Simulation summary

Task: estimate the GGA-PBEsol result for ordered CdS0.2Se0.2Te0.6 (space group #160) (+0.8% uniaxial deformation along [0001]).
Answer: min. optical phonon freq. at Γ (imag. as negative) 20.89 cm⁻¹

In the lab, SnCl2 (Pnma) shows a band gap of 3.9 eV (300 K, diffuse reflectance).
Q: What does HSE06 give for SnCl2 (space group #12)?
A: The theoretical minimum direct energy gap is 3.198 eV.

Q: What does r²SCAN+rVV10 give for C18H12F4MnN2O6 (space group #2)?
A: The net magnetization is 0.12 μ_B/atom.

Task: estimate the r²SCAN+rVV10 result for Ga2TeSe2 (space group #109) (T = 600 K).
Answer: phonon thermal conductivity along the a axis 1.5 W m⁻¹ K⁻¹, lattice thermal conductivity κl in the b direction 1.5 W m⁻¹ K⁻¹ and LTC along the c-axis 1.4 W m⁻¹ K⁻¹

Task: estimate the r²SCAN+rVV10 result for C22H18CuN2O18Yb2 (space group #2).
Answer: energy above the convex hull 155 meV/atom, E_coh 5.29 eV/atom, density 2.68 g/cm^3 and heat of formation with spin-orbit effects included -0.831 eV/atom

Q: What does r²SCAN+rVV10 give for C16H8BrClF3NO (space group #2)?
A: The me* at 9° from c is 6.2 m_0, the effective mass of electrons (13° from the normal to the a–c plane) is 11 m_0 and the effective mass mn* for electrons 16° away from the a axis is 43 m_0.

Task: estimate the PET-OMat-S (machine-learned potential) result for wurtzite BeS (under 3 GPa pressure) (remark: without LO-TO splitting).
Answer: ω_max(Γ) 622 cm⁻¹

Q: What does r²SCAN give for CrCo2Ir (space group #63)?
A: The Cr 3d PDOS at EF (states/eV/Cr atom) is 0.53, the Co 3d PDOS at EF (states/eV/Co atom) is 0.60 and the Ir 5d PDOS at EF (states/eV/Ir atom) is 0.33.

Q: What does vdW-DF2 give for ScBiS3 (space group #161)?
A: The direction-averaged hole mass mh (harmonic mean) is 0.998 m_0.

Q: What does r²SCAN with HSE06 band edges give for Al on Ti's site in CaTiSiO5 (space group C2/c)?
A: The (-/0) thermodynamic transition level above the valence band edge is 1.22 eV and the (-/0) thermodynamic transition level below the conduction band edge is 3.47 eV.

Q: What does r²SCAN give for PbO (space group #39)?
A: The Kurtz–Perry effective second-harmonic generation coefficient dKP is 8.14 pm/V, the maximum SHG coefficient d for parallel pump and harmonic polarizations is 12.0 pm/V and the Miller's ratio is 0.043 pm/V.

Q: What does MACE-MPA-0 (machine-learned potential) give for Sr2IrIn2 (space group #12)?
A: The polycrystalline shear modulus in the Voigt-Reuss-Hill approximation is 15.13 GPa, the polycrystalline Young's modulus (Hill) is 40.01 GPa, the highest zone-center phonon frequency of the computed cell is 143.1 cm⁻¹, the Hill-averaged Poisson ratio is 0.322, the isotropic aggregate VP is 2.929 km s⁻¹ and the transverse sound velocity vt of the polycrystalline aggregate is 1.499 km s⁻¹.